First-principles data

antiperovskite Rb3AuO (Pm-3m) was studied in HSE, where its calculated smallest valence-to-conduction band separation at the same k-point equals 1.14 eV, its ρ$_{calc}$ equals 4.54 g/cm³ and its decomposition energy (negative if stable) equals 11 meV atom⁻¹. MgPdSr (P4/nmm) was studied in r²SCAN, where its net magnetic moment μ equals 0.00 μ_B/atom. ordered Sc$_{0.75}$In$_{0.25}$N (I4/mmm) was studied in PET-OMAD-S (machine-learned potential), where its Voigt–Reuss–Hill shear modulus equals 133.1 GPa, its modulus of elasticity (Hill average) equals 325.3 GPa, its stiffness matrix element C11 equals 357.0 GPa, its stiffness matrix element C12 equals 107.0 GPa, its stiffness matrix element C13 equals 119.4 GPa and its stiffness matrix element C33 equals 351.8 GPa. beta-SbO2 (C2/c) was studied in r2SCAN+D3, where its average volume per atom equals 12.7 Å³ per atom. Experiment gives it a volume of 12.66 Å³/atom (diffraction).